DFT results

r2SCAN meta-GGA run on ZnCrF6 (R-3) finished: net spin moment = 0.25 μB per atom
r2SCAN meta-GGA run on Sc12Ni5Ga (Immm) finished: plasma frequency = 1.86 eV, rms electron group velocity at EF = 1.69 ×10⁵ m/s, ρ·λ = 26.8 ×10⁻¹⁶ Ω m², ωp,min = 1.49 eV, maximum Drude plasma frequency = 2.27 eV, ρ0λ along the best axis = 20.8 ×10⁻¹⁶ Ω m²
r2SCAN meta-GGA run on AuV₈Nb₃ (P3m1, trigonal) finished: Nb 4d PDOS at EF (states/eV/Nb atom) = 0.84, V 3d PDOS at EF (states/eV/V atom) = 0.99, Au 5d PDOS at EF (states/eV/Au atom) = 0.29
r2SCAN+rVV10 run on amorphous La37Hf34Al29 oxide (remark: a learned potential made the glass) finished: harmonic specific heat at 100 K = 0.151 J/(g K), harmonic specific heat at 150 K = 0.221 J/(g K), harmonic specific heat at 200 K = 0.275 J/(g K), harmonic specific heat at 250 K = 0.316 J/(g K), harmonic specific heat at room temperature = 0.345 J/(g K), harmonic specific heat at 400 K = 0.383 J/(g K)
r2SCAN with HSE06 band edges run on Ga₂Na₈O₇ (P2₁/c, monoclinic), terbium incorporated on the sodium sublattice (Tb_{Na}), 4e position (0.39, 0.74, 0.47), grown under conditions most conducive to this defect (remark: further charges may be stable) finished: formation energy in the +2 charge state with the Fermi level at the valence band maximum = -4.45 eV
r2SCAN meta-GGA run on PbNiY (Pnma, orthorhombic), (101) surface plane, terminated by Y over PbNiY finished: surface energy γ = 1.03 J/m²
r2SCAN meta-GGA run on YScO₃ (yttrium scandate) (Ibca, orthorhombic) finished: shortest Sc–O bond length = 2.10 Å, shortest Y–O bond length = 2.20 Å
r2SCAN+rVV10 run on TeSe (P1), at 600 K finished: median heat-carrier MFP = 10 nm, median vg of heat-carrying phonons = 1.8 km s⁻¹, median lifetime of heat-carrying phonons = 5.4 ps
r2SCAN meta-GGA run on gallium antimonide-I finished: 300 K energy gap at the r²SCAN+rVV10 level = 0.40 eV [experiment: band gap = 0.8 eV (80 K, optical absorption edge)]
RPBE run on VNi12CuZn2 (I4/mmm), (111) surface finished: *NH adsorption energy ΔE from RPBE = -0.61 eV, *NH₂ adsorption energy ΔE from RPBE = -0.52 eV, NH adsorption energy minus NH₂ adsorption energy using the RPBE functional = -0.09 eV
HSE06 + spin-orbit coupling run on Ti₃La₄O₁₂ (R3̄, rhombohedral), hole carriers finished: thermopower at 600 K for a doping level of 1e+18 cm⁻³ = 777 uV/K, thermopower at 600 K for a doping level of 1e+19 cm⁻³ = 578 uV/K, thermopower at 600 K for a doping level of 1e+20 cm⁻³ = 381 uV/K, thermopower at 600 K for a doping level of 1e+21 cm⁻³ = 189 uV/K
r2SCAN meta-GGA run on AuPt₂Ba₄ (I4̄2d, tetragonal) finished: 5p orbital population per Ba atom (occupied states) = 6.0, mean energy of the filled barium 5p states measured from the Fermi level = -14.05 eV, 5d orbital population per Pt atom (occupied states) = 9.5, mean energy of the filled platinum 5d states measured from the Fermi level = -2.64 eV, 5d orbital population per Au atom (occupied states) = 9.8, mean energy of the filled gold 5d states measured from the Fermi level = -4.70 eV